Within r2SCAN, LiMoO2 (space group P-1) is found to have a volume of 9.2 Å³/atom.
Within r2SCAN, hexagonal Ba1 Cd1 Pb1 (space group P-6m2) is found to have a volume of 36.0 Å³/atom.
CaF2-type nickel disilicide was studied in PET-OMAD-S (machine-learned potential), where its lowest optical phonon at the zone centre (negative if imaginary) equals 312.6 cm⁻¹.
tetragonal As2 Pd2 Sr1 (space group I4/mmm) (wavelength: 633, thickness: 10) was studied in PBEsol, where its least plasma energy over polarisations equals 4.37 eV, its ratio of the second-greatest to the greatest of the three principal plasma energies equals 0.75, its width of the clear window above the lowest plasmon equals 0.00 eV, its reflectance at 633 nm equals 51 %, its plasmonic quality −ε1/ε2 at 633 nm equals 0.04 and its lightness L* equals 75.
Within r2SCAN, cubic Cu26 Ta1 (space group Fm-3m) is found to have a shear modulus of 50 GPa and a Young's modulus of 137 GPa.
Within r2SCAN, tetragonal Ag1 Al3 Pt1 Rh1 (space group P4mm) is found to have a density of states within about 0.2 eV of the Fermi level of 0.341 states/eV per atom.
hexagonal Al1 Cu1 (space group P63/mmc) was studied in EAM (force field) (remark: doubtful: it relaxed to a cell whose proportions differ from the given one's by over 8%), where its bulk modulus equals 79 GPa.
hexagonal B2 Re3 Y1 (space group P6/mmm) was studied in r2SCAN, where its net moment equals 0.00 μB/atom.
Within r2SCAN, orthorhombic Be1 C1 Nd1 Ru2 (space group Cmcm) (remark: 4f levels left out) is found to have a computed band gap of 0.00 eV.
orthorhombic Ba1 I1 N2 V1 (space group C2221) was studied in r2SCAN+rVV10, where its density equals 5.08 g/cm³ and its cohesive energy equals 5.01 eV/atom.
monoclinic Nb2 Ni4 O9 (space group C2/c) was studied in r2SCAN+U, where its computed band gap equals 2.53 eV.
Within r2SCAN+rVV10, monoclinic zinc phosphorus trisulfide (space group C2/m) is found to have a computed band gap of 2.51 eV. When it is measured, the band gap is 3.4 eV.
Within r2SCAN+U ΔSCF, scaled to measurement, rhombohedral H6 K1 Rb1 Si2 (space group R-3m) is found to have an estimated energy of Eu²⁺'s lowest 4f-5d absorption of 2.63 eV.
orthorhombic Ca1 Ni1 Si2 (space group Cmcm) was studied in r2SCAN, where its share of sunlight that a flat surface absorbs equals 45 %, its plasmonic quality −ε1/ε2 at 633 nm equals 0.06 and its reflectance at 633 nm equals 44 %.
The (100) surface of rutile MgF2 (space group P42/mnm) (11.6 Å film) was studied in LDA, where its surface electron affinity equals 3.51 eV.
K2TlCl3 (space group C2/m) was studied in r2SCAN+rVV10 (remark: without LO-TO splitting), where its top optical phonon equals 187 cm-1.